First-principles data

With r²SCAN+rVV10, we obtain for KCu2OsBr8 [P-1, no. 2] an energy above hull (E_hull) of 58 meV atom⁻¹, a crystal binding energy relative to isolated atoms of 3.04 eV/atom, a ρ of 4.74 g/cc and a formation enthalpy with spin-orbit coupling of -0.567 eV/atom.

With r2SCAN meta-GGA, we obtain for Li4Fe3CoAs4 [P-42m, no. 111] a ρ of 4.69 g/cc, an energy above the convex hull of competing phases of 101 meV atom⁻¹, a crystal binding energy relative to isolated atoms of 3.44 eV/atom and a Fermi-level density of states of 0.08 per eV per atom.

With r²SCAN with HSE06 band edges, we obtain for the Ni3Sn4–ZnO(000-1) interface (remark: this method failed its lab check) an electron Schottky barrier of 0.10 eV and a hole Schottky barrier of 2.40 eV.

Calculations on a Zr substitutional on Y in Y3ScO6 [Ia-3, no. 206] with r²SCAN with HSE06 band edges yield a number of unpaired electrons in the +1 charge state of 0.00, a number of unpaired electrons in the 0 charge state of 1 and a number of unpaired electrons in the -1 charge state of 0.00.

Calculations on Cs2AgZn(SCN)5 [Pmn2_1, no. 31] with r2SCAN meta-GGA yield a valence-band separation Ev1 − Ev2 of 0.00 eV.

Calculations on vasilite (Pd16S7) with r2SCAN meta-GGA yield an electronic DOS at the Fermi energy of 0.68 per eV per atom.

Measurements on unstrained Fe3Si (Fm-3m) find a volume of 11.24 Å³/atom (diffraction). Calculations on Fe3Si [Fm-3m, no. 225] (uniaxial strain ε = -2.4% along [110]) with HSE06 hybrid DFT yield a cell volume per atom of 12.1 Å^3/atom.

With r2SCAN meta-GGA, we obtain for amorphous Fe0.55Co0.2Ta0.05B0.2 alloy (remark: a learned potential made the glass) a constant-volume specific heat (harmonic approximation, 500 K) of 0.435 J/g·K and a constant-volume specific heat (harmonic approximation, 600 K) of 0.442 J/g·K.